[r2SCAN+U] CuPtF6 (space group Cc): volume = 12 Å³/atom; vs measured: CuPtF6 (P-1): volume 12.28 Å³/atom (diffraction)
[GGA-PBEsol] LiY4Zn2Al (space group R-3m): volume = 23 Å³/atom
[rev-vdW-DF2] CsAgPtF6 (space group P312): volume = 22 Å³/atom
[GGA-PBEsol] Ag2ZnAsSeS3 (space group Cm), Cm order with 50% unlike pairs: volume = 22 Å³/atom
[r2SCAN+rVV10] RbAu2PTe4 (space group I222): volume = 34 Å³/atom
[r²SCAN] PdPo7O16 (space group C2): volume = 14 Å³/atom
[r²SCAN] Li2YScSe4 (space group P2/m): volume = 22 Å³/atom
[r²SCAN] Cu2MgO4 (space group I41/a): volume = 10 Å³/atom
[r²SCAN] CaBePH (space group P3m1): volume = 14 Å³/atom
[vdW-DF-cx] AlCl3 (space group C2/m): volume = 23 Å³/atom; vs measured: volume 22.09 Å³/atom (diffraction)
[r2SCAN+D3(BJ)] TiSe5 (space group Cmcm), at 1.5 GPa: volume = 23 Å³/atom
[GGA-PBEsol] La6Bi3PSe2 (space group C2/m): volume = 31 Å³/atom
[r2SCAN+U] CdPt3O6 (space group Cmmm): volume = 12 Å³/atom
[r²SCAN] SrAg3F6 (space group Cmmm): volume = 17 Å³/atom
[GGA-PBEsol] HfAgF6 (space group I4/mmm): volume = 18 Å³/atom
[r²SCAN] SrY3Ru (space group P63/mmc): volume = 33 Å³/atom